Calculated properties

r2SCAN meta-GGA predicts that PdGeF6 (space group R-3, No. 148) (T = 600 K) has a lattice heat conductivity of 3.5 W m⁻¹ K⁻¹, an isotopically pure lattice thermal conductivity of 3.5 W m⁻¹ K⁻¹, a phonon thermal conductivity κph in grains of size 100 nm of 2.7 W m⁻¹ K⁻¹, a lattice heat diffusivity of 1.1 mm²/s, a CV of 3.13 MJ/(m³ K) and a heat-capacity-weighted anharmonic phonon linewidth as a percentage of frequency of 5.6.

r2SCAN meta-GGA predicts that AlAsO4 (space group Cmmm) (at 300 K) has a lattice heat conductivity of 50 W m⁻¹ K⁻¹, an isotopically pure lattice thermal conductivity of 50 W m⁻¹ K⁻¹, a phonon thermal conductivity κph in grains of size 100 nm of 26 W m⁻¹ K⁻¹, a lattice heat diffusivity of 17 mm²/s, a CV of 2.98 MJ/(m³ K) and a heat-capacity-weighted anharmonic phonon linewidth as a percentage of frequency of 0.80.

r2SCAN meta-GGA predicts that Ag2B2Se3S (space group C2) (at 300 K) has a lattice heat conductivity of 0.93 W m⁻¹ K⁻¹, an isotopically pure lattice thermal conductivity of 0.96 W m⁻¹ K⁻¹, a phonon thermal conductivity κph in grains of size 100 nm of 0.87 W m⁻¹ K⁻¹, a lattice heat diffusivity of 0.48 mm²/s, a CV of 1.94 MJ/(m³ K) and a heat-capacity-weighted anharmonic phonon linewidth as a percentage of frequency of 4.6.

r²SCAN+rVV10 gives Bi4MgTe7 (bismuth magnesium telluride) (space group P-3m1, No. 164) (T = 300 K) a lattice heat conductivity of 1.4 W m⁻¹ K⁻¹, an isotopically pure lattice thermal conductivity of 1.4 W m⁻¹ K⁻¹, a phonon thermal conductivity κph in grains of size 100 nm of 1.0 W m⁻¹ K⁻¹, a lattice heat diffusivity of 1.1 mm²/s, a CV of 1.21 MJ/(m³ K) and a heat-capacity-weighted anharmonic phonon linewidth as a percentage of frequency of 3.0.

r²SCAN+U gives WMo2O6 (tungsten molybdenum oxide) (space group P42/mnm, No. 136) (T = 600 K) a κ_lat (a axis) of 12 W m⁻¹ K⁻¹, a lattice thermal conductivity along [010] of 12 W m⁻¹ K⁻¹ and a c-axis lattice thermal conductivity of 11 W m⁻¹ K⁻¹.

r2SCAN meta-GGA predicts that scheelite-type yttrium vanadate (T = 600 K) has a κ_lat (a axis) of 4.1 W m⁻¹ K⁻¹, a lattice thermal conductivity along [010] of 4.1 W m⁻¹ K⁻¹ and a c-axis lattice thermal conductivity of 3.4 W m⁻¹ K⁻¹.

r²SCAN+U gives Ba4Mn3TiO12 (barium manganese titanium oxide) (space group R-3m, No. 166) (T = 600 K) a κ_lat (a axis) of 2.6 W m⁻¹ K⁻¹, a lattice thermal conductivity along [010] of 2.6 W m⁻¹ K⁻¹ and a c-axis lattice thermal conductivity of 3.5 W m⁻¹ K⁻¹.

r2SCAN meta-GGA gives DyMoO4F (space group P21/c) (at 300 K) a lattice heat conductivity of 2.5 W m⁻¹ K⁻¹, an isotopically pure lattice thermal conductivity of 2.5 W m⁻¹ K⁻¹, a phonon thermal conductivity κph in grains of size 100 nm of 1.9 W m⁻¹ K⁻¹, a lattice heat diffusivity of 1.1 mm²/s, a CV of 2.28 MJ/(m³ K) and a heat-capacity-weighted anharmonic phonon linewidth as a percentage of frequency of 2.9.

r²SCAN+rVV10 gives TlGdSe2 (thallium gadolinium selenide) (space group R-3m, No. 166) (T = 600 K) a κ_lat (a axis) of 0.83 W m⁻¹ K⁻¹, a lattice thermal conductivity along [010] of 0.83 W m⁻¹ K⁻¹ and a c-axis lattice thermal conductivity of 0.57 W m⁻¹ K⁻¹.

r2SCAN meta-GGA gives BaPr2PdO5 (barium praseodymium palladium oxide) (space group P4/mbm, No. 127) (T = 300 K) a lattice heat conductivity of 2.8 W m⁻¹ K⁻¹, an isotopically pure lattice thermal conductivity of 2.8 W m⁻¹ K⁻¹, a phonon thermal conductivity κph in grains of size 100 nm of 2.3 W m⁻¹ K⁻¹, a lattice heat diffusivity of 1.2 mm²/s, a CV of 2.29 MJ/(m³ K) and a heat-capacity-weighted anharmonic phonon linewidth as a percentage of frequency of 2.9.

r2SCAN meta-GGA gives BiTlP2S6 (space group P21, No. 4) (T = 300 K) a κ_lat (a axis) of 0.42 W m⁻¹ K⁻¹, a lattice thermal conductivity along [010] of 0.41 W m⁻¹ K⁻¹ and a c-axis lattice thermal conductivity of 0.39 W m⁻¹ K⁻¹.

r²SCAN+rVV10 predicts that BaGeS2 (space group P21/c, No. 14) (T = 600 K) has a lattice heat conductivity of 0.55 W m⁻¹ K⁻¹, an isotopically pure lattice thermal conductivity of 0.55 W m⁻¹ K⁻¹, a phonon thermal conductivity κph in grains of size 100 nm of 0.52 W m⁻¹ K⁻¹, a lattice heat diffusivity of 0.36 mm²/s, a CV of 1.52 MJ/(m³ K) and a heat-capacity-weighted anharmonic phonon linewidth as a percentage of frequency of 7.5.

r²SCAN+rVV10 gives Sr3P2S8 (space group R-3c) (at 300 K) a lattice heat conductivity of 0.74 W m⁻¹ K⁻¹, an isotopically pure lattice thermal conductivity of 0.74 W m⁻¹ K⁻¹, a phonon thermal conductivity κph in grains of size 100 nm of 0.66 W m⁻¹ K⁻¹, a lattice heat diffusivity of 0.53 mm²/s, a CV of 1.40 MJ/(m³ K) and a heat-capacity-weighted anharmonic phonon linewidth as a percentage of frequency of 4.4.

r2SCAN meta-GGA gives Ca3RhO6 (calcium rhodium oxide) (space group R-3, No. 148) (T = 300 K) a κ_lat (a axis) of 7.3 W m⁻¹ K⁻¹, a lattice thermal conductivity along [010] of 7.3 W m⁻¹ K⁻¹ and a c-axis lattice thermal conductivity of 6.5 W m⁻¹ K⁻¹.

Experiment gives CdS (P63mc) a thermal conductivity of 20 W/(m K) (283 K, handbook value). r²SCAN+rVV10 gives cadmium(II) sulfide (space group R3m, No. 160) (T = 300 K) a lattice heat conductivity of 9.7 W m⁻¹ K⁻¹, an isotopically pure lattice thermal conductivity of 10 W m⁻¹ K⁻¹, a phonon thermal conductivity κph in grains of size 100 nm of 4.8 W m⁻¹ K⁻¹, a lattice heat diffusivity of 6.3 mm²/s, a CV of 1.53 MJ/(m³ K) and a heat-capacity-weighted anharmonic phonon linewidth as a percentage of frequency of 0.89.

r²SCAN+U predicts that CoBa2SbO6 (space group I4/mmm, No. 139) (T = 600 K) has a lattice heat conductivity of 2.7 W m⁻¹ K⁻¹, an isotopically pure lattice thermal conductivity of 2.7 W m⁻¹ K⁻¹, a phonon thermal conductivity κph in grains of size 100 nm of 2.3 W m⁻¹ K⁻¹, a lattice heat diffusivity of 0.91 mm²/s, a CV of 2.94 MJ/(m³ K) and a heat-capacity-weighted anharmonic phonon linewidth as a percentage of frequency of 5.3.

r²SCAN+U gives YVF5 (yttrium vanadium fluoride) (space group C2/c, No. 15) (T = 300 K) a lattice heat conductivity of 3.8 W m⁻¹ K⁻¹, an isotopically pure lattice thermal conductivity of 3.8 W m⁻¹ K⁻¹, a phonon thermal conductivity κph in grains of size 100 nm of 3.1 W m⁻¹ K⁻¹, a lattice heat diffusivity of 1.6 mm²/s, a CV of 2.35 MJ/(m³ K) and a heat-capacity-weighted anharmonic phonon linewidth as a percentage of frequency of 4.3.

r2SCAN meta-GGA predicts that Ag2Cr2RhS6 (space group C2/m) (at 300 K) (remark: metallic, and in good metals electrons carry most of the heat; the lattice part leaves out scattering by electrons, so may be too high) has a κ_lat (a axis) of 3.5 W m⁻¹ K⁻¹, a lattice thermal conductivity along [010] of 3.6 W m⁻¹ K⁻¹ and a c-axis lattice thermal conductivity of 4.9 W m⁻¹ K⁻¹.

r2SCAN meta-GGA gives calcium dioxide (space group C2/c, No. 15) (T = 300 K) a κ_lat (a axis) of 13 W m⁻¹ K⁻¹, a lattice thermal conductivity along [010] of 14 W m⁻¹ K⁻¹ and a c-axis lattice thermal conductivity of 12 W m⁻¹ K⁻¹.

r2SCAN meta-GGA predicts that RbCr3S3 (rubidium chromium sulfide) (space group P63/m, No. 176) (T = 600 K) has a κ_lat (a axis) of 0.37 W m⁻¹ K⁻¹, a lattice thermal conductivity along [010] of 0.37 W m⁻¹ K⁻¹ and a c-axis lattice thermal conductivity of 3.6 W m⁻¹ K⁻¹.

r2SCAN meta-GGA predicts that ordered chalcopyrite zinc tin diphosphide (T = 600 K) has a κ_lat (a axis) of 16 W m⁻¹ K⁻¹, a lattice thermal conductivity along [010] of 16 W m⁻¹ K⁻¹ and a c-axis lattice thermal conductivity of 17 W m⁻¹ K⁻¹.

r2SCAN meta-GGA gives Tb2OSeF2 (space group P63/m) (at 300 K) a lattice heat conductivity of 3.5 W m⁻¹ K⁻¹, an isotopically pure lattice thermal conductivity of 3.5 W m⁻¹ K⁻¹, a phonon thermal conductivity κph in grains of size 100 nm of 2.5 W m⁻¹ K⁻¹, a lattice heat diffusivity of 1.5 mm²/s, a CV of 2.26 MJ/(m³ K) and a heat-capacity-weighted anharmonic phonon linewidth as a percentage of frequency of 1.9.

r²SCAN+U predicts that LaTiP2O8 (space group C2, No. 5) (T = 300 K) has a lattice heat conductivity of 2.9 W m⁻¹ K⁻¹, an isotopically pure lattice thermal conductivity of 2.9 W m⁻¹ K⁻¹, a phonon thermal conductivity κph in grains of size 100 nm of 2.3 W m⁻¹ K⁻¹, a lattice heat diffusivity of 1.3 mm²/s, a CV of 2.13 MJ/(m³ K) and a heat-capacity-weighted anharmonic phonon linewidth as a percentage of frequency of 2.6.

r²SCAN+rVV10 gives Gd7CoI12 (gadolinium cobalt iodide) (space group P1, No. 1) (T = 600 K) a lattice heat conductivity of 0.37 W m⁻¹ K⁻¹, an isotopically pure lattice thermal conductivity of 0.37 W m⁻¹ K⁻¹, a phonon thermal conductivity κph in grains of size 100 nm of 0.33 W m⁻¹ K⁻¹, a lattice heat diffusivity of 0.33 mm²/s, a CV of 1.13 MJ/(m³ K) and a heat-capacity-weighted anharmonic phonon linewidth as a percentage of frequency of 4.9.